Compound, Space group, System, Theory, Remark, Result, observed
Ba3ThZr2O9, P-3m1, -, r2SCAN meta-GGA, -, electron mass (in the ab plane) 0.70 m_e; electron mass (along c) 0.69 m_e, -
MgCdZnO3, R3m, -, HSE06 hybrid DFT, -, computed band gap 2.07 eV, -
Ba2SrO3, Fddd, electron carriers, r2SCAN + spin-orbit coupling, -, highest power factor over relaxation time (300 K) 11 ×10¹⁰ W/(m K² s); highest power factor over relaxation time (600 K) 29 ×10¹⁰ W/(m K² s); highest power factor over relaxation time (900 K) 47 ×10¹⁰ W/(m K² s), -
YK2BiSeS3, Pm, -, DFT (PBEsol), -, computed smallest direct gap 2.160 eV, -
Rb2KInCl6, P21/c, -, r2SCAN+rVV10, -, energy above hull 14 meV/atom; cohesive energy 3.33 eV/atom; density 2.93 g/cm³, -
CaP2N4, Cc, -, r2SCAN meta-GGA, -, elastic constant (C11) 160 GPa; elastic constant (C12) 65.2 GPa; elastic constant (C13) 127 GPa; elastic constant (C22) 170 GPa; elastic constant (C23) 93.1 GPa; elastic constant (C33) 266 GPa, -
MgAu2Al, P63/mmc, -, PET-OMat-S (machine-learned potential), -, volume 18.3 Å³/atom, -
Hg2BeTe3, Cmc21, vacancy on the beryllium sublattice (V(Be)), r2SCAN+rVV10 with HSE06 band edges, further charges may be stable, transition level above valence band (0/-2) 0.24 eV; transition level below conduction band (0/-2) 0.98 eV, -
Ta (110)/AlF3 (11−20) (rhombohedral trifluoride structure), -, -, r2SCAN+rVV10 with HSE06 band edges, -, electron barrier 3.45 eV, -
SnTe, R3m, -, r2SCAN+rVV10, -, bulk over shear modulus 1.52; longitudinal sound speed 3.30 km/s; transverse sound speed 1.95 km/s; mean sound speed 2.16 km/s; Debye temperature 203 K; minimum lattice thermal conductivity 0.40 W/(m K), "SnTe (Fm-3m): longitudinal speed of sound 3250 m/s (ultrasonic pulse echo), transverse speed of sound 1750 m/s (ultrasonic pulse echo), mean speed of sound 2.066 km/s (polycrystal, 295 K, ultrasonic pulse-echo); SnTe (NaCl structure, Fm-3m): Debye temperature 170.5 K (from elastic constants, from room-temperature elastic constants)"
monoclinic CuF2, P21/c, -, r2SCAN meta-GGA, -, isochoric specific heat at 298 K 0.625 J/(g K), -
GaAs, P63/mmc, -, r2SCAN meta-GGA, -, "resistivity times mean free path, ρλ (along c) 11.41 10⁻¹⁶ Ω m²", -
C18H18SiSn, P-1, -, r2SCAN+rVV10, -, electron mass (at 5° from [111]) 2.1 m_e; electron mass (at 23° from [11−1]) 3.7 m_e; electron mass (at 13° from [1−10]) 3.9 m_e, -
Mg2HgTe3, Cc, native tellurium interstitial (Te(i)), r2SCAN+rVV10 with HSE06 band edges, further charges may be stable, transition level above valence band (+3/+2) 0.04 eV; transition level below conduction band (+3/+2) 2.04 eV; transition level above valence band (+2/0) 0.36 eV; transition level below conduction band (+2/0) 1.72 eV, -
tetrataenite (FeNi), -, "(100) slab, top layer half a layer of Ni, then Fe", r2SCAN meta-GGA, -, work function 4.26 eV, -
rocksalt LaO, -, -, r2SCAN meta-GGA, -, states at the Fermi level 0.52 per eV per atom, -
TiWP, P-62m, -, r2SCAN meta-GGA, -, nearest neighbours (W–P) 2.39 Å; nearest neighbours (Ti–P) 2.62 Å, -
Cu2MgSiSe3S, Cm, arsenic on the selenium site (As(Se)), "the study of a defect (r2SCAN, against HSE06's band edges, with one trapped carrier's self-interaction removed)", -, "defect's formation energy in mid-gap, under the growth that favours it 0.80 eV", -
Sr7CaPd2O12, R32, hole carriers, HSE06 + spin-orbit coupling, -, Seebeck coefficient at 900 K (doping 1e+18 per cm³) 785 μV/K; Seebeck coefficient at 900 K (doping 1e+19 per cm³) 586 μV/K; Seebeck coefficient at 900 K (doping 1e+20 per cm³) 390 μV/K; Seebeck coefficient at 900 K (doping 1e+21 per cm³) 205 μV/K, -
LiYb2Cl5, C2/c, -, r2SCAN meta-GGA, -, field gradient Vzz (Li) -0.051 ×10²¹ V/m²; field gradient's asymmetry (Li) 0.75; quadrupole coupling size (Li) 0.049 MHz; highest NQR line (Li) 0.027 MHz; field gradient Vzz (Yb) -7.99 ×10²¹ V/m²; field gradient's asymmetry (Yb) 0.93, -
AgZn2F5, Cmcm, -, "a hybrid's calculation of manganese's light (HSE06 ΔSCF on r2SCAN+U's structure, scaled to measurement)", -, energy of Mn²⁺'s emission 2.18 eV, -
Au2GaTe3, Cc, -, r2SCAN meta-GGA, -, volume 30.0 Å³/atom, -
AuRu(SO4)2, P-1, -, r2SCAN meta-GGA, -, distance to the next valence band of its spin 0.25 eV, -
FrKMnBr4, P21/m, -, r2SCAN + spin-orbit coupling, -, magnetic anisotropy constant 0.018 MJ/m³; magnetic anisotropy energy 0.028 meV per magnetic atom, -
"cubic TaC (100)/tetragonal TiAl3 (001) stack, coincidence cell 2", -, -, r2SCAN+rVV10, -, work of separation 2.79 J/m²; shortest distance across 2.15 Å; contact potential -0.705 eV, -
Sr3Al3Ge2SbO14, P321, Sb vacancy, r2SCAN with HSE06 band edges, further charges may be stable, transition level above valence band (+3/+2) 0.22 eV; transition level below conduction band (+3/+2) 5.25 eV; transition level above valence band (+2/+1) 1.22 eV; transition level below conduction band (+2/+1) 4.25 eV; transition level above valence band (+1/0) 1.62 eV; transition level below conduction band (+1/0) 3.85 eV, -
MnBiO3, Pm-3m, -, r2SCAN meta-GGA, -, density of states within about 0.2 eV of the Fermi level 0.167 states/eV per atom; spin polarisation near the Fermi level 37.87 %; largest spin moment on one atom 3.401 μB, "MnBiO3 (monoclinic perovskite, C2): ordered moment 3.2 μB (for Mn, 20 K, neutron powder diffraction)"
Ag2LiInBr2Cl4, P1, on the lattice of Na2LiInBr2Cl4, r2SCAN meta-GGA, -, static dielectric constant 9.2, -
Rh2CuSn2, Pmma, -, r2SCAN meta-GGA, -, states at the Fermi level 0.44 per eV per atom, -
antifluorite K2S, -, -, r2SCAN+rVV10, -, isochoric specific heat at 298 K 0.654 J/(g K), -
orthorhombic BaSi2O5, -, at 300 K, r2SCAN meta-GGA, -, median speed (heat carriers along the worst direction) 2.1 km/s; median lifetime (heat carriers along the worst direction) 10 ps, -
BaAu2P4, I4/mmm, -, PET-OMat-S (machine-learned potential), -, bulk modulus 72 GPa, -